Crystal & Symmetry & System & measured & Theory & Energy of formation [eV per atom] \\
\hline
zinc aluminum selenide & C2/m & - & - & r2SCAN & -0.82 \\
Hf$_2$ZnN & Cmcm & - & - & HSE06 & -1.03 \\
C$_{26}$H$_{48}$N$_2$O$_4$ & P-1 & - & - & r2SCAN+rVV10 & -0.25 \\
hashemite (barium chromate) & - & - & formation enthalpy -1446 kJ/mol (298 K) & r2SCAN0 & -2.30 \\
Ti$_2$Cr$_4$Ge$_3$C$_3$ & C2/c & - & - & r2SCAN & -0.34 \\
BeHg3S4 & P-43m & - & - & LDA & -0.47 \\
NaAlW2O8 & P-3m1 & - & - & AM05 & -2.32 \\
PdSnTe3 & C2/m & - & - & r2SCAN+rVV10 & -0.20 \\
KErSnI$_6$ & P312 & - & - & r2SCAN+rVV10 & -1.25 \\
Fe$_2$PaWO$_8$ & I-4m2 & - & - & r2SCAN+U & -2.31 \\
Ce$_5$PuP$_6$ & C2/m & - & - & r2SCAN & -1.72 \\
TaTiNbMo$_3$ & P2/m & (1+1) SL & - & r2SCAN & -0.08 \\
Ca7Ge4Cl28 & P-1 & - & - & r2SCAN+rVV10 & -2.00 \\
Sc$_5$Ir$_6$In & Immm & - & - & r2SCAN & -0.99 \\
IrPd$_3$ & I4/mmm & - & - & r2SCAN & 0.15 \\
ScFeGe & P-62m & - & - & r2SCAN & -0.57 \\
TiPd$_4$ & I4/m & - & - & r2SCAN+SOC & -0.49 \\
Ti2SnO6 & Fddd & - & - & HSE06 & -2.65 \\
CuGa$_2$GeO$_6$ & P1 & - & - & r2SCAN & -1.68 \\
Zn$_2$ZrTiN$_4$ & Pc & - & - & r2SCAN & -1.06 \\
B2 ScIr & Pm-3m & - & formation enthalpy -179.4 kJ/mol, or -0.9297 eV/atom (powder, direct synthesis calorimetry) & PBE0 & -1.23 \\
WMo$_2$Ga$_8$ & C2/m & - & - & r2SCAN & -0.07 \\
PbPaF$_6$ & Fm-3m & - & - & r2SCAN & -3.49 \\
LaAlTa$_2$O$_8$ & I-4 & - & - & r2SCAN & -3.21 \\